According to DFT (r2SCAN), SrCu2Al5 (space group Immm) has an energy above the convex hull of 0.0 meV per atom, a cohesion energy of 3.77 eV/atom, a density of states at the Fermi energy of 0.25 per eV per atom, a bare Sommerfeld coefficient of 4.64 mJ/(mol K²) and a calculated density of 4.07 g/cm3.
At the DFT (r2SCAN) level, Th3P4-type U3As4 shows an energy above the convex hull of 0.0 meV per atom, a cohesion energy of 5.06 eV/atom, a density of states at the Fermi energy of 0.45 per eV per atom, a bare Sommerfeld coefficient of 7.42 mJ/(mol K²), a calculated density of 10.56 g/cm3 and an energy of formation including the spin-orbit interaction of -1.097 eV/atom. When it is measured, the Sommerfeld coefficient is 249.2 mJ/(mol K²) and the formation enthalpy is -720 kJ/mol (298.15 K).
According to DFT (r2SCAN), Mg3N2 (space group P6_3/mmc) has a lowest Γ-point phonon frequency excluding acoustic modes (imaginary reported as negative) of 144.1 cm^-1, a mean coefficient of linear thermal expansion at T = 300 K of 7.615 ppm/°C, a linear thermal expansion coefficient perpendicular to the c axis at 300 K of 8.509 ppm/°C, an α_c at 300 K of 5.826 ppm/°C, a mode-averaged Grüneisen parameter at T = 300 K of 1.102 and a C_p at 300 K of 93.25 J/(mol K). In the lab, Mg3N2 (Ia-3) shows a linear thermal expansion coefficient of 11.4 10⁻⁶/K (film, 100 nm, 300 to 900 K, X-ray diffraction) and a heat capacity of 105 J/(mol K) (298 K).
At the DFT (r2SCAN) level, Ti2Ni2Cu (space group P4/mbm) shows an energy above the convex hull of 61 meV per atom, a cohesion energy of 4.80 eV/atom, a density of states at the Fermi energy of 0.80 per eV per atom, a bare Sommerfeld coefficient of 9.50 mJ/(mol K²) and a calculated density of 6.93 g/cm3.
According to DFT (r2SCAN), HfZr2P (space group Cmcm) has an energy above the convex hull of 46 meV per atom, a cohesion energy of 6.15 eV/atom, a density of states at the Fermi energy of 0.86 per eV per atom, a bare Sommerfeld coefficient of 8.12 mJ/(mol K²), a calculated density of 8.24 g/cm3 and an energy of formation including the spin-orbit interaction of -0.870 eV/atom.
At the r²SCAN, harmonic level, MgIn2N2 (space group R-3m) shows an ω_upper/ω_lower of the lowest phonon gap (r2SCAN, 1 if none) of 1, a r2SCAN ZPE of 53.4 meV per atom and a vibrational contribution to the entropy at 298 K using the r²SCAN functional of 118.0 J/(mol K).
According to DFT (r2SCAN), Ti3Co (space group I-42m) has an energy above the convex hull of 83 meV per atom, a cohesion energy of 4.82 eV/atom, a density of states at the Fermi energy of 1.04 per eV per atom, a bare Sommerfeld coefficient of 9.76 mJ/(mol K²) and a calculated density of 5.53 g/cm3.
At the PBEsol+DMFT level, ZrRhCoAl (space group F-43m) (remark: not the ground state) shows an electronic specific-heat coefficient γ of 21.004 mJ/(mol K²).